| compound | symmetry | case | observed | functional | remark | result |
|---|---|---|---|---|---|---|
| tetragonal Rb2CdF4 | I4/mmm | - | - | HSE06 hybrid DFT | without LO-TO splitting | highest-frequency Γ mode without LO–TO splitting 395 cm⁻¹ |
| 2H-NbSe2 | P63/mmc | Te substituting for Nb, 1 in 8 | - | rVV10 | - | DOS within ~0.4 eV of E_F 0.639 states/eV per atom |
| hexagonal PrNi5 | P6/mmm | - | a = 4.971, c = 3.972 Å (diffraction) | vdW-DF3-opt2 | - | a-axis lattice constant 4.945 angstrom; c-axis lattice parameter 3.940 angstrom |
| tetragonal Ba2CuO2Se | P4/mmm | - | - | r2SCAN meta-GGA | - | Ba-5d N(E_F) per eV per Ba atom 0.031; Cu-3d N(E_F) per eV per Cu atom 0.11; O-2p N(E_F) per eV per O atom 0.030; Se-4p N(E_F) per eV per Se atom 0.58 |
| NbB in contact with CdZnTe2(001) | - | - | - | r2SCAN with HSE06 band edges | this method failed its lab check | Schottky barrier to the conduction band 1.04 eV; Schottky barrier to the valence band 0.43 eV |
| monoclinic Sr3CoRuO6 | C2/c | calculated at 600 K | - | r2SCAN+U | - | frequency at 50% cumulative lattice thermal conductivity for 100 nm grains 64 cm⁻¹; frequency at 90% cumulative lattice thermal conductivity for 100 nm grains 200 cm⁻¹ |
| CuMg30AlO32 | P4/mmm | - | - | r2SCAN meta-GGA | - | maximum phonon frequency 741 cm⁻¹; highest zone-centre LO frequency 741 cm⁻¹; average phonon wavenumber 397 cm⁻¹; Debye temp. (from avg. phonon frequency) 761 K; largest phonon band gap 0 cm⁻¹; zero-point energy (ZPE) 73.8 meV per atom |
| non-crystalline Si0.73Ba0.27O1.22N0.34 | - | - | - | r2SCAN+rVV10 | a learned potential made the glass | density (d) 3.581 g/cc; tensile modulus 74.2 GPa; mean cation coordination number 4.94; mean bond distance 2.144 angstrom; formation energy per atom (E_form) -2.64 eV/atom |
| In3Ga2P3Sb2 | R3m | - | - | MACE-MPA-0 (machine-learned potential) | - | lowest zone-center optical phonon frequency (negative if imaginary) 22.49 cm⁻¹ |
| monoclinic La3CuO6 | P2/m | - | - | r2SCAN meta-GGA | - | maximum phonon frequency 634 cm⁻¹; highest zone-centre LO frequency 634 cm⁻¹; average phonon wavenumber 293 cm⁻¹; Debye temp. (from avg. phonon frequency) 563 K; largest phonon band gap 0 cm⁻¹; zero-point energy (ZPE) 54.6 meV per atom |
| Mg2C3 | C2/m | +3% biaxial strain in the (100) plane, other dimensions held | - | DFT-LDA | - | lowest zone-center optical phonon frequency (negative if imaginary) 213.2 cm⁻¹ |
| monoclinic Ba4Sn2O | P21/m | electron transport | - | HSE06 + spin-orbit coupling | - | thermopower S with 1e+18 carriers/cm³ at 300 K -18 μV/K; thermopower S with 1e+19 carriers/cm³ at 300 K -32 μV/K; thermopower S with 1e+20 carriers/cm³ at 300 K -92 μV/K; thermopower S with 1e+21 carriers/cm³ at 300 K -32 μV/K |
| Ca4Pd3Zn | I4/mcm | - | - | r2SCAN meta-GGA | - | electric field gradient (EFG) V_zz at calcium nuclei -1.39 ×10²¹ V/m²; asymmetry parameter η of the Ca EFG tensor 0.05; magnitude of C_Q(Ca) 1.37 MHz; highest-frequency Ca NQR line 0.293 MHz; electric field gradient (EFG) V_zz at zinc nuclei 1.42 ×10²¹ V/m²; asymmetry parameter η of the Zn EFG tensor 0.00 |
| tetragonal CrNiPt2 | P4/mmm | - | - | r2SCAN meta-GGA | - | bulk modulus B_0 219 GPa |
| monoclinic ZrSi2O6 | C2/c | electron transport | - | HSE06 + spin-orbit coupling | The electrons are so heavy that they may hop rather than move in bands, which the calculation assumes | thermopower S with 1e+18 carriers/cm³ at 900 K -842 μV/K; thermopower S with 1e+19 carriers/cm³ at 900 K -644 μV/K; thermopower S with 1e+20 carriers/cm³ at 900 K -446 μV/K; thermopower S with 1e+21 carriers/cm³ at 900 K -246 μV/K |
| Ca4Zn3Ge | R-3m | - | - | r2SCAN meta-GGA | - | Im ε_inter at ħω = 0.5 eV 52; Im ε_inter at ħω = 0.75 eV 24; Im ε_inter at ħω = 1 eV 12; Im ε_inter at ħω = 1.25 eV 11; Im ε_inter at ħω = 1.5 eV 16; Im ε_inter at ħω = 2 eV 13 |
| monoclinic Cu3Au8 | C2/m | - | - | r2SCAN meta-GGA | - | avg. Im ε_inter for λ from 800 to 2500 nm 15 |
| monoclinic ScZrTe4 | P2/m | - | - | r2SCAN+D4 | - | sliding energy barrier 3.57 meV Å⁻²; sliding energy barrier (higher value if there are two interlayer gaps) 3.57 meV Å⁻² |
| SrBi2O6 | P-31m | Bi on Sr's site | - | r2SCAN with HSE06 band edges | - | trap level E_t − E_v (0/1+) 2.72 eV; donor ionization energy (0/1+) 0.05 eV |
| P-31m Ta2N(10-10) on R-3m KYS2(10-14) | - | - | - | r2SCAN+rVV10 | - | shortest film–substrate distance 2.32 angstrom; interfacial dipole 1.44 eV |
| beta-AgI | - | - | bulk modulus = 23.84 GPa (wurtzite, 298 K, adiabatic, Hill average of measured single-crystal constants, ultrasonic pulse) | r2SCAN meta-GGA | - | bulk modulus B_0 29 GPa |
| non-crystalline Si0.93Ca0.07O0.75N0.78 | - | - | - | r2SCAN+rVV10 | a learned potential made the glass | density (d) 2.701 g/cc; tensile modulus 141.693 GPa; mean cation coordination number 4.146; mean bond distance 1.780 angstrom; formation energy per atom (E_form) -1.920 eV/atom |
| tetragonal Sr3Mg2RuO3 | P4/nmm | - | - | r2SCAN+rVV10 | - | atomic volume 16.8 Å3/atom |
| beta-Cu2HgI4 | I-42m | -1.5% [001] uniaxial strain | - | HSE06 hybrid DFT | without LO-TO splitting | highest-frequency Γ mode without LO–TO splitting 127 cm⁻¹ |
| tetragonal Fe3Se4 | I41 | - | - | r2SCAN meta-GGA | - | Néel temperature T_N 453 K; T_MF 1350 K; paramagnetic Curie temperature θ_p -1440 K; magnon energy bandwidth 230 meV; maximum magnon velocity v_max 44 km/s; slowest magnon speed 23 km/s |
| Ni2Zn3 | R-3m | - | - | r2SCAN meta-GGA | - | Ni-3d N(E_F) per eV per Ni atom 0.39; Zn-3d N(E_F) per eV per Zn atom 0.008 |
| trigonal MgPuI6 | P-31m | - | - | r2SCAN+rVV10 | - | electric field gradient (EFG) V_zz at magnesium nuclei -0.33 ×10²¹ V/m²; asymmetry parameter η of the Mg EFG tensor 0.00; magnitude of C_Q(Mg) 1.61 MHz; highest-frequency Mg NQR line 0.484 MHz; electric field gradient (EFG) V_zz at iodine nuclei -21.9 ×10²¹ V/m²; asymmetry parameter η of the I EFG tensor 0.83 |
| hexagonal PbS | P63/mmc | - | PbS (phase not stated): band gap = 0.4 eV (195 K) | r2SCAN+rVV10 | - | theoretical bandgap energy 0.10 eV |
| monoclinic Ti2IrS6 | C2/m | - | - | r2SCAN+rVV10 | - | bulk modulus B_0 43 GPa |
| tetragonal LaPtAs | I41md | - | - | DFT (PBEsol) | - | theoretical bandgap energy 0.00 eV |
| rock-salt HfN | - | strained +3.6% in shear between [001] and [110] | - | DFT (PBEsol) | - | DOS within ~0.2 eV of E_F 0.292 states/eV per atom; average v_F 11.05 10⁵ m/s; elastic strain energy 5.979 meV per atom; shearing stress 4.564 GPa |
| Nb2IrPd | P4/mmm | - | - | r2SCAN meta-GGA | - | electric field gradient (EFG) V_zz at niobium nuclei 2.14 ×10²¹ V/m²; magnitude of C_Q(Nb) 16.6 MHz; highest-frequency Nb NQR line 2.75 MHz; electric field gradient (EFG) V_zz at palladium nuclei -0.72 ×10²¹ V/m²; asymmetry parameter η of the Pd EFG tensor 0.00 |